Computed values

Task: estimate the DFT-r2SCAN result for CCoMg (P2/m, monoclinic).
Answer: volume 14.9 Å³/atom

Q: What does DFT (LDA) give for r-BN (R3m, rhombohedral) (at 4.5 GPa)?
A: The volume is 7.8 Å³/atom.
Experiment gives BN (F-43m) at ambient pressure a volume of 5.91 Å³/atom (diffraction).

Task: estimate the DFT-r2SCAN result for SSe₅Sn₇Te (R3m, rhombohedral).
Answer: volume 28.2 Å³/atom

Q: What does r2SCAN+D3(BJ)-ATM give for Ag₂Cd₂GaIn (Pm, monoclinic) (+3.6% biaxial strain in the (001) plane)?
A: The volume is 20.4 Å³/atom.

Task: estimate the r2SCAN+rVV10 result for MoNb₆Ru (I4/mmm, tetragonal).
Answer: volume 17.0 Å³/atom

Q: What does DFT-r2SCAN give for Rb3NaEr2(IO3)F9 (R3m)?
A: The volume is 17.6 Å³/atom.

Q: What does DFT-r2SCAN give for As₃Sc₈SeTe₄ (R3̄m, rhombohedral)?
A: The volume is 22.9 Å³/atom.

Task: estimate the DFT-r2SCAN result for orthorhombic CaZrO3 (Pnma) (-1.6% uniaxial strain along [010]).
Answer: volume 12.8 Å³/atom
In experiments on unstrained CaZrO3 (Pnma), the volume is 12.87 Å³/atom (diffraction).

Q: What does r2SCAN+rVV10 give for CsUPo2 (P63/mmc)?
A: The volume is 44.0 Å³/atom.

Q: What does DFT-r2SCAN give for HgMg₃Se₂Te₂ (Cmm2, orthorhombic)?
A: The volume is 30.5 Å³/atom.

Q: What does PET-OMat-S (machine-learned potential) give for HfWO4 (P4/nmm)?
A: The volume is 10.8 Å³/atom.

Q: What does rVV10 give for CdI2-type HfTe₂?
A: The volume is 31.6 Å³/atom.

Q: What does DFT-r2SCAN give for CeS₆Y₃ (P2₁/m, monoclinic)?
A: The volume is 23.9 Å³/atom.

Task: estimate the DFT (LDA) result for LaMnNSi (P4/nmm, tetragonal).
Answer: volume 14.8 Å³/atom

Q: What does r2SCAN+rVV10 give for GeKSTe₂Tl (C2/m, monoclinic)?
A: The volume is 32.9 Å³/atom.

Q: What does DFT-r2SCAN give for Hg3SeTe2 (I-4m2) (-1.5% uniaxial strain along [100])?
A: The volume is 33.3 Å³/atom.

Task: estimate the DFT (LDA) result for NiSi₄Ti (R3̄m, rhombohedral).
Answer: volume 14.1 Å³/atom

Task: estimate the DFT-HSE06 result for O₆Po₂Ti (Aea2, orthorhombic).
Answer: volume 13.2 Å³/atom

Task: estimate the DFT-r2SCAN result for Rb2HgZn2GeTe6 (C2/c).
Answer: volume 36.2 Å³/atom

Task: estimate the mBEEF result for AlCd₇ (Fm3̄m, cubic).
Answer: volume 21.2 Å³/atom

Q: What does DFT-r2SCAN give for Ba₂CoN₂ (C2/m, monoclinic)?
A: The volume is 20.4 Å³/atom.

Q: What does DFT-r2SCAN give for InZn (Pmmn) (remark: doubtful: it relaxed to a cell whose proportions differ from the given one's by over 8%)?
A: The volume is 21.1 Å³/atom.

Q: What does mBEEF give for Al₃As₃B₅P₅ (P3m1, trigonal)?
A: The volume is 15.4 Å³/atom.

Task: estimate the DFT-r2SCAN result for BF₃ (Pm3̄m, cubic).
Answer: volume 8.3 Å³/atom
In experiments on BF3 (P-1), the volume is 14.54 Å³/atom (diffraction).